First-principles data

r2SCAN predicts that FeCo2Pt3 (Cmmm) has an energy of formation of -0.22 eV per atom. r2SCAN predicts that Sr4CaZn (P4/mmm) has a shear modulus of 9.3 GPa, a Young's modulus of 23.3 GPa, a Poisson ratio of 0.25, a density of 2.84 g/cm³, a hydrostatic bulk modulus of 15.8 GPa and a universal anisotropy index of 0.50. r²SCAN+rVV10 predicts that ScAlN₂(010) (Pmc2₁) [wurtzite (10-10)] on top of Zr₃GeO₈(001) (I4̄2m) has a work of separation of 2.07 J/m², a shortest distance across of 2.05 Å and an interface dipole of -2.06 eV. r2SCAN gives zircon-type lanthanum vanadate a volume of 15.2 Å³ per atom. Experiment gives LaVO4 (P21/c) a volume of 13.90 Å³/atom (293 K, diffraction). HSE06 predicts that F on Te's site in Cd4Te3S (Pmm2) (site 1c at 0.5 0 0.27) has a transition level above valence band (+1/0) of 1.34 eV and a transition level below conduction band (+1/0) of 0.01 eV. r²SCAN with HSE06 band edges gives indium replacing cadmium (InCd) in CdMgO₂ (R3̄m, #166) (under the most favorable growth conditions for the defect) a formation energy with Fermi level in mid gap of -0.91 eV. PET-MAD-S 1.6 (machine-learned potential) gives KMg4As3 (R-3m) an elastic constant C44 of 24.37 GPa, a Poisson's ratio (Hill average) of 0.199, a longitudinal speed of sound in a polycrystal of 4.814 km/s, a transverse speed of sound in a polycrystal of 2.950 km/s and an elastic Debye temperature of 331.2 K. r²SCAN+U predicts that CrLuSr₂O₆ (C2/m, #12) has a volume of 12.7 Å³ per atom. r2SCAN predicts that LaRu2Ga2B (P4/mmm) has a bulk modulus of 146 GPa. r2SCAN gives BeLiBO₃ (P1̄, #2) a bulk modulus of 104 GPa. r²SCAN with spin–orbit coupling predicts that PdLaP (P6₃/mmc, #194) (remark: The undoped crystal's own electrons and holes change the coefficient by 10 μV/K or more up to 10²⁰ per cm³ at 300 K, up to 10²¹ at 600 K and up to 10²¹ at 900 K, and the second set's often at heavier doping and lower temperature too. Those values, of which some even have their sign reversed, hang on the overlap, and on giving electrons and holes the same relaxation time. r2SCAN can close a real gap. HSE06 gives these bands no gap) has a undoped conductivity over relaxation time (a, 300 K) of 86 ×10¹⁸ per Ω m s, a undoped conductivity over relaxation time (a, 600 K) of 87 ×10¹⁸ per Ω m s, a undoped conductivity over relaxation time (a, 900 K) of 91 ×10¹⁸ per Ω m s, a undoped conductivity over relaxation time (c, 300 K) of 19 ×10¹⁸ per Ω m s, a undoped conductivity over relaxation time (c, 600 K) of 20 ×10¹⁸ per Ω m s and a undoped conductivity over relaxation time (c, 900 K) of 22 ×10¹⁸ per Ω m s. HSE06 predicts that hydrogen in an interstitial site at the 4H-SiC(0001̄)/TiC(111) interface (areal density 3.05 × 10¹⁴ cm⁻²) (remark: a lone dopant may differ; an idealized interface; the same calculation in r2SCAN failed its lab check on Si and Ge) has a shift of the electron barrier (doped less clean) of 0.09 eV. r2SCAN gives Zn₂Pd₉Ta (P4/mmm, #123) a quadrupole coupling size (Zn) of 1.54 MHz and a highest NQR line (Zn) of 0.461 MHz. HSE06 with spin–orbit coupling gives n-type conduction in Sb₂TeS₅ (Cmcm, #63) a Seebeck coefficient at 900 K (doping 1e+18 per cm³) of -326 μV/K, a Seebeck coefficient at 900 K (doping 1e+19 per cm³) of -364 μV/K, a Seebeck coefficient at 900 K (doping 1e+20 per cm³) of -197 μV/K and a Seebeck coefficient at 900 K (doping 1e+21 per cm³) of -18 μV/K. r²SCAN+rVV10 gives Ag₂LiIBr₆ (P1, #1) a field gradient Vzz (Li) of -0.137 ×10²¹ V/m², a field gradient's asymmetry (Li) of 0.33, a quadrupole coupling size (Li) of 0.133 MHz, a highest NQR line (Li) of 0.067 MHz, a field gradient Vzz (I) of -147 ×10²¹ V/m² and a field gradient's asymmetry (I) of 0.12. r2SCAN predicts that Ga₂ZnMg₃Y₃ (P6̄2m, #189) has a shear modulus of 41.2 GPa, a Young's modulus of 101 GPa, a Poisson ratio of 0.23, a density of 4.48 g/cm³, a hydrostatic bulk modulus of 62.8 GPa and a universal anisotropy index of 1.2.